Ti3NbCo in C2/m | r²SCAN | site-projected magnetic moment of Nb: -0.03 μ_B | site-projected magnetic moment of Co: 1.30 μ_B
amorphous Al59Si41 oxide | r2SCAN+rVV10 (remark: a learned potential made the glass) | Born effective charge averaged over Al atoms: 2.72 e | Born effective charge averaged over O atoms: -1.70 e | Born effective charge averaged over Si atoms: 3.15 e
Zr2Si0.5Ir0.5 in I4/mcm, random alloy | r²SCAN | mixing enthalpy: 45.4 meV/atom | alloy interaction parameter: 0.545 eV per shared site | ρ: 8.21 g/cc | deviation from Vegard's law, (V − V$_{Vegard}$)/V$_{Vegard}$: -0.8 %
Zr5Al11 in P4mm | r²SCAN | bulk modulus: 109 GPa
beta-Ge$_3$N$_4$, strained +3.6% in shear between [1-100] and [11-20] | GGA-PBEsol (remark: without LO-TO splitting) | top zone-centre optical mode: 891 1/cm [lab value: unstrained Ge3N4 (Fd-3m): highest zone-centre phonon 856 cm⁻¹ (powder, Raman spectroscopy)]
Fr2HCl in R-3m | r2SCAN+rVV10 | electron eff. mass (ab plane): 0.43 m_e | effective electron mass in the c direction: 0.59 m_e
fergusonite-type EuO$_4$Ta | r²SCAN | specific heat at constant volume at 298 K: 0.290 J g⁻¹ K⁻¹
ordered Ga$_{0.25}$Al$_{0.75}$Sb in P-43m, No. 215 | HSE | calculated minimum direct energy gap: 1.35 eV | calculated band-gap energy (incl. SOC): 0.90 eV | calculated lowest direct energy gap with spin–orbit effects: 1.12 eV
AlPrPt in Pnma, No. 62 | r²SCAN | average QTAIM charge of Pr: 1.48 e | average QTAIM charge of Pt: -2.81 e | average QTAIM charge of Al: 1.33 e
Ta3W2Ru in P4/mmm | GGA-PBEsol | average DOS within approximately ±0.2 eV of the Fermi level: 0.545 states/eV per atom | shear modulus (VRH average): 99.68 GPa | Hill Young's modulus E$_H$: 266.2 GPa | second-order elastic constant C$_{11}$: 413.5 GPa | second-order elastic constant C$_{12}$: 215.3 GPa | second-order elastic constant C$_{13}$: 181.0 GPa
ordered K$_{0.6}$Na$_{0.4}$I in Immm, No. 71 | r2SCAN+rVV10 | nearest-neighbour Na–I distance: 3.19 Å | nearest-neighbour K–I distance: 3.42 Å
TcO2 in P21/c | r²SCAN | hole effective mass along [010]: 1.8 m_e | hole effective mass at 21° from the a* axis: 2.0 m_e | hole effective mass at 21° from the c axis: 2.8 m_e
C$_9$H$_{17}$Cl$_4$N$_3$O$_5$Pt in P-1, No. 2 | r2SCAN+rVV10 | hull distance: 252 meV/atom | cohesion energy: 4.27 eV atom⁻¹ | ρ: 2.36 g/cc | E$_{form}$ (SOC): -0.444 eV atom⁻¹
ordered Hf$_{0.5}$Ti$_{0.5}$N in I4$_1$/amd, No. 141 | PBEsol+SOC | temperature coefficient of resistivity at room temperature: 0.41 % per K | electrical resistivity at 77 K: 2.3 μΩ cm | ρ$_{wire}$ (8 nm, 300 K, best of three axes): 24 μΩ cm | electronic mean free path λ at room temperature weighted by contribution to the current: 3.5 nm | Drude lifetime τ$_D$ at room temperature: 4.3 fs | electronic heat conductivity λ$_e$ at room temperature by the Wiedemann–Franz–Lorenz law: 35 W m-1 K-1
Sr2Th3Hf5N10 in C2/m | GGA-PBEsol | modulus of elasticity in shear: 133 GPa | Young's modulus: 328 GPa
RhSc$_6$Te$_2$ in P-62m, No. 189 | r²SCAN | net μ$_{spin}$ (SOC): 0.98 μB per formula unit